Q: What does PET-OMat-S (machine-learned potential) give for cobalt digermanide (Cmce, #64) ((001) in-plane biaxial strain of +0.75%)?
A: The wavenumber of the lowest-lying optical phonon at the Brillouin zone centre (negative if imaginary) is 104.6 1/cm.

In the lab, LuPO4 (I41/amd) at ambient pressure shows a thermal conductivity of 11.97 W/(m K) (polycrystal, 98% dense, 293 K, from thermal diffusivity and specific heat).
Q: What does r2SCAN give for zircon-type lutetium phosphate (pressure: 4 GPa)?
A: The wavenumber of the lowest-lying optical phonon at the Brillouin zone centre (negative if imaginary) is 102.9 1/cm, the κl,avg (300 K) is 18.40 W m-1 K-1, the lattice thermal conductivity perpendicular to the c axis at 300 K is 17.16 W m-1 K-1, the phonon thermal conductivity along the c-axis at 300 K is 20.89 W m-1 K-1 and the mean phonon thermal conductivity κph at 300 K, excluding phonon-isotope scattering is 18.42 W m-1 K-1.

Task: estimate the PBEsol+U+D4 result for CdInNO (Pmc2_1, #26).
Answer: wavenumber of the lowest-lying optical phonon at the Brillouin zone centre (negative if imaginary) 57.67 1/cm

Q: What does r2SCAN give for Zn2SnSiAs3P (P1, #1)?
A: The wavenumber of the lowest-lying optical phonon at the Brillouin zone centre (negative if imaginary) is 77.13 1/cm.

Q: What does r2SCAN give for KNaCdS2 (P2/c, #13) (at the lattice parameters of KAgCdS2)?
A: The wavenumber of the lowest-lying optical phonon at the Brillouin zone centre (negative if imaginary) is -82.05 1/cm, the mean electronic dielectric constant ε∞ is 4.051 and the directionally averaged long-wavelength refractive index is 2.013.

Task: estimate the HSE06 result for HgSnCl6 (R-3, #148).
Answer: wavenumber of the lowest-lying optical phonon at the Brillouin zone centre (negative if imaginary) 37.79 1/cm

Task: estimate the HSE06+D3 result for γ-InSe (R3m) (+4.5% shear strain between [1-100] and [0001]).
Answer: wavenumber of the lowest-lying optical phonon at the Brillouin zone centre (negative if imaginary) 39.21 1/cm

Q: What does r2SCAN give for Co7In (Fm-3m, #225)?
A: The wavenumber of the lowest-lying optical phonon at the Brillouin zone centre (negative if imaginary) is 94.75 1/cm.

Q: What does HSE06 give for alpha-yttrium dicarbide?
A: The wavenumber of the lowest-lying optical phonon at the Brillouin zone centre (negative if imaginary) is 331.6 1/cm.

Task: estimate the SevenNet-0 (machine-learned potential) result for KGeO3 (P4mm, #99).
Answer: wavenumber of the lowest-lying optical phonon at the Brillouin zone centre (negative if imaginary) 104.4 1/cm

Q: What does PBEsol give for RbHgScF6 (P312, #149) (+2.4% [11-20] uniaxial strain)?
A: The wavenumber of the lowest-lying optical phonon at the Brillouin zone centre (negative if imaginary) is 49.57 1/cm, the mean electronic dielectric constant ε∞ is 2.265 and the directionally averaged long-wavelength refractive index is 1.505.

Task: estimate the r2SCAN result for PtNi4 (I4/m, #87) (-4.5% [110] uniaxial strain).
Answer: wavenumber of the lowest-lying optical phonon at the Brillouin zone centre (negative if imaginary) 157.6 1/cm

Task: estimate the PBEsol result for TaNbPt14 (P-1, #2).
Answer: wavenumber of the lowest-lying optical phonon at the Brillouin zone centre (negative if imaginary) 82.73 1/cm

Q: What does r2SCAN give for In2Ga2AsP3 (Pmm2, #25)?
A: The wavenumber of the lowest-lying optical phonon at the Brillouin zone centre (negative if imaginary) is 59.03 1/cm, the κl,avg (300 K) is 29.41 W m-1 K-1 and the mean phonon thermal conductivity κph at 300 K, excluding phonon-isotope scattering is 29.87 W m-1 K-1.

Task: estimate the PET-OMat-S (machine-learned potential) result for AgFeSb (P4/nmm, #129).
Answer: wavenumber of the lowest-lying optical phonon at the Brillouin zone centre (negative if imaginary) 59.76 1/cm

Q: What does PBEsol give for Zr2Hf3Ir (R-3m, #166)?
A: The wavenumber of the lowest-lying optical phonon at the Brillouin zone centre (negative if imaginary) is 49.08 1/cm.